Compound	Symmetry	Functional	Result	observed
monoclinic calcium palladium silicide CaPdSi	#14	r²SCAN	highest phonon frequency ω_max 378 1/cm; mean phonon frequency 185 1/cm; Debye temperature from the mean phonon frequency 354 K; largest phonon band gap 46 1/cm; energy of zero-point lattice vibrations 34.3 meV per atom; isochoric specific heat capacity (298 K) 0.397 J g⁻¹ K⁻¹	-
α-FeF3	-	HSE06	average volume per atom 13.9 Å3/atom	volume = 12.98 Å³/atom (diffraction)